DFT results

At the DFT-PBEsol level, Ag1 Ta3 [Pm-3m, no. 221] shows an average volume per atom of 17.3 Å3/atom.
According to DFT-PBEsol, α-KHF2 (external pressure of 8 GPa) has an average volume per atom of 11.2 Å3/atom. In experiments on KHF2 (I4/mcm) at ambient pressure, the volume is 13.68 Å³/atom (diffraction).
According to DFT (r2SCAN), Fe2Al5 [C2/m] (no spin) has an average volume per atom of 14.1 Å3/atom.
At the DFT-PBEsol level, Ba2 Cs2 O11 Sr2 W2 [P1, no. 1] shows an average volume per atom of 16.9 Å3/atom.
At the DFT (r2SCAN) level, In1 La1 Li2 [Fm-3m, no. 225] shows an average volume per atom of 22.6 Å3/atom.
At the DFT-PBE level, B3 Na1 O5 [Cc, no. 9] (NM calculation) shows an average volume per atom of 15.4 Å3/atom. Experimentally, B3 Na1 O5 (P21/c) has a volume of 11.12 Å³/atom (diffraction).
At the rev-vdW-DF2 level, Cl2 In1 N1 O2 [Cmcm, no. 63] shows an average volume per atom of 21.2 Å3/atom.
According to DFT-PBE, Lu2 O12 W3 [P-4m2, no. 115] has an average volume per atom of 24.1 Å3/atom.
At the DFT (r2SCAN) level, L21 Ru2TiSi shows an average volume per atom of 13.2 Å3/atom.
At the PET-OMAD-S (machine-learned potential) level, Al1 As6 Ga5 [P3m1, no. 156] shows an average volume per atom of 22.8 Å3/atom.
At the DFT (r2SCAN) level, LuPd2Sn [Fm-3m] shows an average volume per atom of 18.6 Å3/atom. Experimentally, LuPd2Sn (Fm-3m) has a volume of 18.34 Å³/atom (diffraction).
At the r2SCANh level, WC-type MoC shows an average volume per atom of 10.2 Å3/atom.
According to DFT (r2SCAN), Cu4 K4 Sb7 Sn5 [R3m, no. 160] has an average volume per atom of 29.6 Å3/atom.
According to DFT (r2SCAN), BiSCl [Pnma] has an average volume per atom of 27.2 Å3/atom. In the lab, it shows a volume of 25.79 Å³/atom (diffraction).
According to r2SCAN+rVV10, Pb2 Te3 Tl2 [Fdd2, no. 43] has an average volume per atom of 33.6 Å3/atom.
At the DFT (r2SCAN) level, Ba2 O6 Ti1 Zr1 [Fm-3m, no. 225] shows an average volume per atom of 13.7 Å3/atom.